- SrPt2Sb2 (I4/mmm): HSE06 hybrid DFT theoretical VBM–CBM gap 0.00 eV; vs experiment: SrPt2Sb2 (phase not stated): band gap 0 eV (a metal, no gap)
- In2Al4P5Sb (P3m1), +1% biaxial strain in the (10-10) plane: HSE06 hybrid DFT theoretical VBM–CBM gap 0.86 eV
- Sr3VN3 (Cmcm): HSE06 hybrid DFT theoretical VBM–CBM gap 1.82 eV
- CoAgSn2 (P-3m1): vdW-DF theoretical VBM–CBM gap 0.00 eV
- Ti3VTe8 (R-3m): vdW-DF-cx theoretical VBM–CBM gap 0.00 eV
- Nb0.5Ta0.5S2 (P63/mmc), random alloy: HSE06 hybrid DFT theoretical VBM–CBM gap 0.50 eV
- Au (Fm-3m), -3% uniaxial strain along [001]: HSE06 hybrid DFT theoretical VBM–CBM gap 0.00 eV; vs experiment: unstrained Au (Fm-3m): band gap 0 eV (a metal, no gap)
- Be2GeSiAs4 (Fmm2): r2SCAN meta-GGA theoretical VBM–CBM gap 0.54 eV
- HfSn3S7Se (R3m): HSE12 theoretical VBM–CBM gap 1.75 eV
- Li2PdPtH6 (R-3): HSE06 hybrid DFT theoretical VBM–CBM gap 0.00 eV
- C14H16O (P-1): HSE06 hybrid DFT theoretical VBM–CBM gap 4.36 eV
- P (Pm): r2SCAN+rVV10 theoretical VBM–CBM gap 1.22 eV; vs experiment: P (black phosphorus (orthorhombic), Cmce): band gap 0.33 eV (4.4 K, scanning tunneling spectroscopy)